Calculated properties

At the DFT-PBEsol level, Ti2Cu3 (P4/nmm, tetragonal) shows an atomic volume of 13.4 Å³/atom. Experimentally, it has a volume of 13.67 Å³/atom (diffraction).